First-principles data

1. Ba₃Mn₂WO₉ (No. 164): r2SCAN+U field gradient Vzz (Mn) -0.33 ×10²¹ V/m², field gradient's asymmetry (Mn) 0.00, quadrupole coupling size (Mn) 2.65 MHz, highest NQR line (Mn) 0.795 MHz, field gradient Vzz (W) 0.41 ×10²¹ V/m², field gradient's asymmetry (W) 0.00
2. Sr₂Zn₃In (No. 8): r²SCAN field gradient Vzz (In) 5.00 ×10²¹ V/m², field gradient's asymmetry (In) 0.28, quadrupole coupling size (In) 93.4 MHz, highest NQR line (In) 15.5 MHz
3. Zn₈As₅P (No. 216): r²SCAN field gradient Vzz (P) 0.00 ×10²¹ V/m²
4. C₁₅H₉NO₄S (No. 2): r2SCAN+rVV10 field gradient Vzz (N) -6.17 ×10²¹ V/m², field gradient's asymmetry (N) 0.50, quadrupole coupling size (N) 3.05 MHz, highest NQR line (N) 2.67 MHz, field gradient Vzz (S) -17.3 ×10²¹ V/m², field gradient's asymmetry (S) 0.97
5. Zr₂TiNi₄As₄ (No. 6): r²SCAN field gradient Vzz (Ti) -1.68 ×10²¹ V/m², field gradient's asymmetry (Ti) 0.97, quadrupole coupling size (Ti) 10.0 MHz, highest NQR line (Ti) 1.93 MHz
6. Na₄TlY₃O₈ (No. 166): r²SCAN field gradient Vzz (Tl) 8.71 ×10²¹ V/m², field gradient's asymmetry (Tl) 0.00, field gradient Vzz (Y) 5.72 ×10²¹ V/m², field gradient's asymmetry (Y) 0.52
7. CICl₂F₃ (No. 64): r2SCAN+rVV10 field gradient Vzz (C) -1.75 ×10²¹ V/m², field gradient's asymmetry (C) 0.01, field gradient Vzz (I) -148 ×10²¹ V/m², field gradient's asymmetry (I) 0.52, quadrupole coupling size (I) 2459 MHz, highest NQR line (I) 704 MHz
8. Co₂PdTe₆ (No. 162): r2SCAN+rVV10 field gradient Vzz (Co) 2.02 ×10²¹ V/m², field gradient's asymmetry (Co) 0.00, quadrupole coupling size (Co) 20.5 MHz, highest NQR line (Co) 4.39 MHz, field gradient Vzz (Pd) 1.22 ×10²¹ V/m², field gradient's asymmetry (Pd) 0.00
9. Ni2ZnB (C2/m): r²SCAN field gradient Vzz (Zn) -3.60 ×10²¹ V/m², field gradient's asymmetry (Zn) 0.08, quadrupole coupling size (Zn) 10.6 MHz, highest NQR line (Zn) 3.19 MHz, field gradient Vzz (B) 0.37 ×10²¹ V/m², field gradient's asymmetry (B) 0.21
10. TaNb₂Rh (No. 40): r²SCAN field gradient Vzz (Ta) 19.4 ×10²¹ V/m², field gradient's asymmetry (Ta) 0.16, quadrupole coupling size (Ta) 1485 MHz, highest NQR line (Ta) 317 MHz, field gradient Vzz (Rh) 0.84 ×10²¹ V/m², field gradient's asymmetry (Rh) 0.30
11. CaO₂ (No. 15): r²SCAN field gradient Vzz (Ca) 0.86 ×10²¹ V/m², field gradient's asymmetry (Ca) 0.49, quadrupole coupling size (Ca) 0.852 MHz, highest NQR line (Ca) 0.178 MHz, field gradient Vzz (O) 29.8 ×10²¹ V/m², field gradient's asymmetry (O) 0.08
12. C12H18ClNO2 (P21): r2SCAN+rVV10 field gradient Vzz (N) 2.45 ×10²¹ V/m², field gradient's asymmetry (N) 0.08, quadrupole coupling size (N) 1.21 MHz, highest NQR line (N) 0.931 MHz, field gradient Vzz (Cl) -3.06 ×10²¹ V/m², field gradient's asymmetry (Cl) 0.56
13. Co₂Ru₂Ir₅ (No. 2): r²SCAN field gradient Vzz (Co) -1.28 ×10²¹ V/m², field gradient's asymmetry (Co) 0.86, quadrupole coupling size (Co) 13.0 MHz, highest NQR line (Co) 2.57 MHz, field gradient Vzz (Ru) 1.79 ×10²¹ V/m²
14. Na₂Cu(SeO₄)₂ (No. 2): r2SCAN+U field gradient Vzz (Na) 0.83 ×10²¹ V/m², field gradient's asymmetry (Na) 0.72, quadrupole coupling size (Na) 2.10 MHz, highest NQR line (Na) 1.14 MHz, field gradient Vzz (Cu) -11.0 ×10²¹ V/m², field gradient's asymmetry (Cu) 0.09
15. Sc₂Zr₃Ni₂ (No. 12): r²SCAN field gradient Vzz (Sc) -1.00 ×10²¹ V/m², field gradient's asymmetry (Sc) 0.53, quadrupole coupling size (Sc) 5.31 MHz, highest NQR line (Sc) 1.11 MHz, field gradient Vzz (Ni) 6.18 ×10²¹ V/m², field gradient's asymmetry (Ni) 0.44
16. Ca2AgSn2 (P4/mbm): r²SCAN field gradient Vzz (Sn) -23.2 ×10²¹ V/m², field gradient's asymmetry (Sn) 0.04
17. CaAg₂SbS₄ (No. 119): r²SCAN field gradient Vzz (Ca) 2.12 ×10²¹ V/m², field gradient's asymmetry (Ca) 0.00, quadrupole coupling size (Ca) 2.09 MHz, highest NQR line (Ca) 0.448 MHz, field gradient Vzz (Sb) -4.88 ×10²¹ V/m², field gradient's asymmetry (Sb) 0.00
18. NaLa₆OsI₁₂ (No. 148): r2SCAN+rVV10 field gradient Vzz (Na) 0.064 ×10²¹ V/m², field gradient's asymmetry (Na) 0.00, quadrupole coupling size (Na) 0.162 MHz, highest NQR line (Na) 0.081 MHz
19. Y₂PdAg₆ (No. 12): r²SCAN field gradient Vzz (Y) 1.52 ×10²¹ V/m², field gradient's asymmetry (Y) 0.07, field gradient Vzz (Pd) -15.1 ×10²¹ V/m², field gradient's asymmetry (Pd) 0.25, quadrupole coupling size (Pd) 242 MHz, highest NQR line (Pd) 71.6 MHz
20. Sc5MgIr4 (P4/mmm): r²SCAN field gradient Vzz (Mg) 1.18 ×10²¹ V/m², field gradient's asymmetry (Mg) 0.00, quadrupole coupling size (Mg) 5.65 MHz, highest NQR line (Mg) 1.70 MHz
21. SrZrO₃ (No. 127): r²SCAN field gradient Vzz (Sr) 8.89 ×10²¹ V/m², field gradient's asymmetry (Sr) 0.51, quadrupole coupling size (Sr) 65.5 MHz, highest NQR line (Sr) 10.7 MHz, field gradient Vzz (Zr) 0.38 ×10²¹ V/m², field gradient's asymmetry (Zr) 0.00; vs lab value: SrZrO3 (Pnma): field gradient asymmetry = 0.62 (for Sr, by nuclear magnetic resonance), quadrupole coupling = 31.2 MHz (for Sr, for ⁸⁷Sr, by nuclear magnetic resonance)
22. Hf3Co8Pd (R3m): r²SCAN field gradient Vzz (Pd) 0.29 ×10²¹ V/m², field gradient's asymmetry (Pd) 0.00, quadrupole coupling size (Pd) 4.61 MHz, highest NQR line (Pd) 1.38 MHz
23. Nb₆RuAu (No. 200): r²SCAN field gradient Vzz (Nb) 10.2 ×10²¹ V/m², field gradient's asymmetry (Nb) 0.63, quadrupole coupling size (Nb) 78.7 MHz, highest NQR line (Nb) 12.7 MHz, field gradient Vzz (Ru) 0.00 ×10²¹ V/m², field gradient Vzz (Au) 0.00 ×10²¹ V/m²
24. RbInCl2F2 (P4/mmm): r2SCAN+rVV10 field gradient Vzz (Rb) -0.195 ×10²¹ V/m², field gradient's asymmetry (Rb) 0.00, quadrupole coupling size (Rb) 0.630 MHz, highest NQR line (Rb) 0.315 MHz, field gradient Vzz (In) -3.08 ×10²¹ V/m², field gradient's asymmetry (In) 0.00